Simulation summary

Mg5AgGa4 in P4/mmm
functional: DFT (r2SCAN)
elastic constant C11: 59.3 GPa
elastic constant C12: 57.3 GPa
elastic constant C13: 52.7 GPa
elastic constant C33: 64.8 GPa
elastic constant C44: 30.1 GPa
elastic constant C66: 29.6 GPa

ScPdAuIn in F-43m
functional: DFT (r2SCAN)
lightness in the CIE L*a*b* color space: 72
redness (a*): 16
b* value: 12
metric chroma C*ab: 20

Al3CuNiCo in P3m1, no. 156
functional: r2SCAN+rVV10
ρλ along the c-axis: 14.76 10⁻¹⁶ Ω m²

La4SiAs2 in I-42d, no. 122
functional: r2SCAN+rVV10
Vzz at the As nucleus: 5.38 ×10²¹ V/m²
As quadrupolar asymmetry parameter ηQ: 0.30
As quadrupolar coupling constant CQ (absolute value): 40.4 MHz
As NQR frequency ν_NQR (highest line): 20.5 MHz

SrB2C2 in I4/mcm, no. 140, T = 600 K
functional: DFT (r2SCAN)
force from third-order IFCs as % of that from second-order IFCs at classical thermal displacements: 17
% of heat-carrying phonon scattering from 4ph processes: 9
percentage of lattice thermal conductivity from wave-like tunnelling: 3

AgCaF3 in Pnma, no. 62
functional: DFT (r2SCAN)
heat capacity per unit mass at constant volume and 298 K: 0.551 J/g·K

magnesium titanium phosphate in R-3, no. 148
functional: DFT (r2SCAN)
ΔHf: -2.80 eV/atom

ZrSe5 in Cmcm, no. 63, 2D sheet, 2 ML
functional: vdW-DF2
energy of cleavage: 0.21 J/m^2

Sr3SiO in Pnma, no. 62
functional: hybrid DFT (HSE06)
computed lowest direct bandgap: 0.70 eV
computed SOC-corrected band gap: 0.70 eV
experiment: optical gap 0.84 eV (from a Tauc plot for a direct gap, at room temperature, by diffuse reflectance, on a pressed powder), band gap 0.84 eV (powder, diffuse reflectance)

AgScTe2 in P-3m1, no. 164
functional: DFT-PBEsol
lowest Γ-point phonon frequency excluding acoustic modes (imaginary reported as negative): 68.47 cm^-1

Sn2Au2Mg2Sr in R-3m, no. 166
functional: PET-MAD-S 1.6 (machine-learned potential)
ΔHf: -0.58 eV/atom

Ga5RuY in P4/mmm, no. 123
functional: DFT (r2SCAN)
average volume per atom: 18.0 Å3/atom

monoclinic zinc diarsenide, As-site Si (Si_As), crystallographic site 4e, x/a = 0.39, y/b = 0.58, z/c = 0.72
functional: r2SCAN with HSE06 band edges
(0/1-) charge transition level above the VBM: 0.03 eV
(0/1-) charge transition level below the CBM: 0.88 eV

Zn2Sr2As3 in C2/m, no. 12, As/Zn site exchange, charge: 0
functional: DFT (r2SCAN)
remark: ends as another defect, in which an exchanged atom lies far from the site that it was given
E_f (close antisite pair): 2.49 eV

germanium arsenide in R3m, no. 160
functional: r2SCAN+rVV10
N_4s(EF) of Ge in states/(eV·Ge atom): 0.009
N_4p(EF) of Ge in states/(eV·Ge atom): 0.008
N_4s(EF) of As in states/(eV·As atom): 0.003
N_4p(EF) of As in states/(eV·As atom): 0.024

In2CdNa3O6 in C2/m, no. 12
functional: DFT (r2SCAN)
ΔHf: -1.62 eV/atom